Computed values

Formula  Symmetry  Case  Functional  Result  measured
RbBr2  C2/m  -  r2SCAN, of the electrons alone, at long wavelengths  birefringence 0.616; refractive index 1.841  -
C₂N₄Si  No. 118  -  DFT-PBE  calculated least direct gap 4.44 eV  -
CsCl-type FNa  -  -  DFT-r2SCAN  density 3.20 g/cm³; energy above competing phases 143 meV/atom; cohesive energy 3.79 eV/atom  FNa (Fm-3m): density 2.79 g/cm³ (293 K), cohesive energy 761 kJ/mol (heats of formation)
Au₃Bi₂Cs₃  No. 166  -  r2SCAN+rVV10  net moment 0.00 μB/atom  -
cubic AsB  -  -  HSE06@PBE  calculated smallest direct gap 4.105 eV  smallest direct gap 4.12 eV (zinc blende, 300 K, spectroscopic ellipsometry)
Ba₂C₆IrSi  No. 187  -  DFT-r2SCAN  share of sunlight that a flat surface absorbs 47 %; plasmonic quality −ε1/ε2 at 633 nm 1.04; reflectance at 633 nm 56 %; transmittance of daylight through a film 10 nm thick 59 %; contrast of the reflectance between polarisations at 633 nm 58 points  -
AgI₄La  No. 26  -  HSE06@PBE  calculated band gap 2.92 eV  -
LiO₅Pb₂Tc  No. 107  -  vdW-DF-cx  net moment 0.00 μB/atom  -
Cu₅LuS₄  No. 10  -  DFT-r2SCAN  density 6.24 g/cm³; energy above competing phases 37 meV/atom; cohesive energy 4.28 eV/atom  Cu5LuS4 (hexagonal Cu5RTe4 type): density 5.77 g/cm³ (direct density measurement)
LaWN3  R3c  -  DFT-r2SCAN  net moment 0.00 μB/atom  -
K₂P₂Pt  No. 63  -  DFT-HSE06  calculated band gap 1.18 eV  -
NbSSe₇W₃  No. 6  -  rev-vdW-DF2  volume 20.8 Å³/atom  -
CdSnSr  No. 189  -  DFT-PBE  volume 29.9 Å³/atom  -
Ti3Se2S2Cl4  P2  -  HSEsol  net moment 0.00 μB/atom  -
CsCu₆NaS₄  No. 2  -  DFT-r2SCAN  density 5.09 g/cm³; energy above competing phases 45 meV/atom; cohesive energy 3.62 eV/atom  -
Sr2FeO4  Cmce  double counting: following, kelvin: 600  PBEsol+DMFT at 600 K  magnetic ions' share of the states at the poorer edge of the gap by DMFT, taken as 0 if there is no gap or a wide band sets it 0.0 %  -